Simulation summary

| compound | symmetry | case | functional | remark | result | measured |
|---|---|---|---|---|---|---|
| tetragonal Ta₃Nb₂Au | No. 123 | - | r2SCAN | - | stiffness coefficient c11 267 GPa; stiffness coefficient c12 178 GPa; stiffness coefficient c13 153 GPa; stiffness coefficient c33 274 GPa; stiffness coefficient c44 48.0 GPa; stiffness coefficient c66 67.7 GPa | - |
| Cs2Au2SnS4 | Fddd | holes | HSE06 + spin-orbit coupling | - | 900 K Seebeck coefficient when doped to 1e+18 carriers per cubic centimeter 766 μV K⁻¹; 900 K Seebeck coefficient when doped to 1e+19 carriers per cubic centimeter 568 μV K⁻¹; 900 K Seebeck coefficient when doped to 1e+20 carriers per cubic centimeter 369 μV K⁻¹; 900 K Seebeck coefficient when doped to 1e+21 carriers per cubic centimeter 172 μV K⁻¹ | - |
| Im-3m Fe(110) on R-3m CdCl2(0001), fit 2 | - | - | r²SCAN+rVV10 | - | closest atomic contact across the interface 2.41 Å; interface dipole barrier 0.528 eV | - |
| Ba2GeTe2S2 | P21/m | (10-4) surface, ending in Ba0.5Te0.5 (out of Ba2GeTe2S2) over half a plane of Ba2GeTe2S2, Ba1.5GeTe1.5S2 (out of Ba2GeTe2S2) and Ba2GeTe2S2, from the bulk band edges | HSE06 | - | surface electron affinity (EA) 2.12 eV | - |
| CTAS (CTAS) | - | at 300 K | r2SCAN | - | phonon frequency at which cumulative κ_lat reaches 50% of the total 118 cm⁻¹; phonon frequency at which cumulative κ_lat reaches 90% of the total 479 cm⁻¹ | - |
| monoclinic CoWO₃(BO₃) | No. 12 | - | r²SCAN+U | - | mass density 4.88 g/cm³; energy relative to the most stable decomposition products 169 meV per atom | - |
| wurtzite ZnO | P63mc | - | HSE06 | - | net magnetization 0.00 μ_B/atom | ZnO (P63mc): saturation moment per atom 0.0045 μB (298 K, defect-induced, 480 nm sputtered oxygen-tuned film; thicker films diamagnetic, SQUID magnetometry) |
| rhombohedral Y₄AgBiS₈ | No. 160 | - | r²SCAN+rVV10 | - | energy above hull (E_hull) 63 meV per atom; atomization energy per atom 5.17 eV/atom; mass density 4.24 g/cm³; formation energy with SOC -1.742 eV/atom | - |
| CsPmMgTe3 | P21/m | - | HSE06 | 4f levels left out | calculated electronic band gap 2.30 eV | - |
| Dy5Y3Pt2Al2 | F-43m | - | r2SCAN | 4f moments left out | net magnetization 0.00 μ_B/atom | - |
| α-SnSe | Pnma | - | HSE06 | - | calculated electronic band gap 0.96 eV | band gap 0.9 eV (orthorhombic GeS type) |
| rhombohedral Zr₂WMo₃ | No. 166 | - | TM | - | volume 18.2 Å³/atom | - |
| orthorhombic InGaPAs | No. 17 | - | vdW-DF3-opt2 | - | volume 24.5 Å³/atom | - |
| monoclinic ScGaAl₂O₆ | No. 15 | electrons in the conduction band | r²SCAN + spin-orbit coupling | - | maximum power factor per unit relaxation time (PF/τ) at 300 K 12 ×10¹⁰ W/(m K² s); maximum power factor per unit relaxation time (PF/τ) at 600 K 23 ×10¹⁰ W/(m K² s); maximum power factor per unit relaxation time (PF/τ) at 900 K 31 ×10¹⁰ W/(m K² s) | - |
| a-Sn₂₇.₆In₆.₉O₆₅.₅ | - | - | r²SCAN+rVV10 | a learned potential made the glass; this method failed its lab check; its conductivities tend to be low | AF thermal conductivity at 100 K 0.422 W/(m K); AF thermal conductivity at 150 K 0.565 W/(m K); AF thermal conductivity at 200 K 0.665 W/(m K); AF thermal conductivity at 250 K 0.737 W/(m K); AF thermal conductivity at 400 K 0.849 W/(m K); AF thermal conductivity at 500 K 0.883 W/(m K) | - |
| rhombohedral antimony telluride | No. 166 | - | HSE06 with spin-orbit coupling | - | HSE06 band gap including spin–orbit coupling 0.02 eV; signed inversion gap at the HSE06 level (positive if normal, negative if inverted) -0.02 eV | - |
| hexagonal aluminum antimonide | No. 194 | - | TM | doubtful | average DOS within approximately ±0.2 eV of the Fermi level 0.326 states/eV per atom | - |
| monoclinic Y₄As₂PTe | No. 10 | - | r²SCAN+rVV10 | - | average Bader volume of Y 15.7 Å³; average Bader volume of As 33.6 Å³; average Bader volume of P 32.9 Å³; average Bader volume of Te 37.5 Å³ | - |
| alpha-zinc metaphosphate | No. 15 | at 600 K | r2SCAN | - | median speed of heat-carrying phonons along the lowest-κ direction 2.1 km s⁻¹; median lifetime of heat-carrying phonons along the direction of lowest thermal conductivity 2.6 ps | - |
| orthorhombic Y₃SbTe₂ | No. 71 | - | r²SCAN+rVV10 | - | unscreened plasma frequency 4.70 eV; r.m.s. Fermi speed 7.22 ×10⁵ m/s; product of electrical resistivity ρ and carrier mean free path λ 16.8 ×10⁻¹⁶ Ω m²; lowest free-carrier plasma energy 4.32 eV; maximum plasma energy ħω_p 5.07 eV; resistivity–mean free path product along the best axis 15.2 ×10⁻¹⁶ Ω m² | - |
| triclinic Lu₃CuO₆ | No. 2 | - | r2SCAN | - | stiffness coefficient c24 1.9 GPa; stiffness coefficient c25 -8.6 GPa; stiffness coefficient c26 8.8 GPa; stiffness coefficient c34 -11.7 GPa; stiffness coefficient c35 -27.5 GPa; stiffness coefficient c36 -2.5 GPa | - |
| K2NiF4-type barium orthostannate | - | +1% uniaxial strain along [110] | r2SCAN | - | min. optical phonon freq. at Γ (imag. as negative) 86.92 cm⁻¹; mean electronic dielectric constant ε∞ 3.992; polarization-averaged long-wavelength refractive index 1.998 | - |
| C5A3 (pentacalcium trialuminate) | - | - | r2SCAN | - | average on-site IFC (Ca) 140 N/m; average on-site IFC (Al) 460 N/m; average on-site IFC (O) 253 N/m | - |
| spinel CdSc₂Se₄ | - | Seᵢ, in the growth that favours it most | r²SCAN+rVV10 with HSE06 band edges | - | defect formation energy at the valence band maximum (q = +2) 1.31 eV; defect formation energy at the valence band maximum (q = +1) 1.08 eV; defect formation energy at the valence band maximum (q = 0) 1.29 eV | - |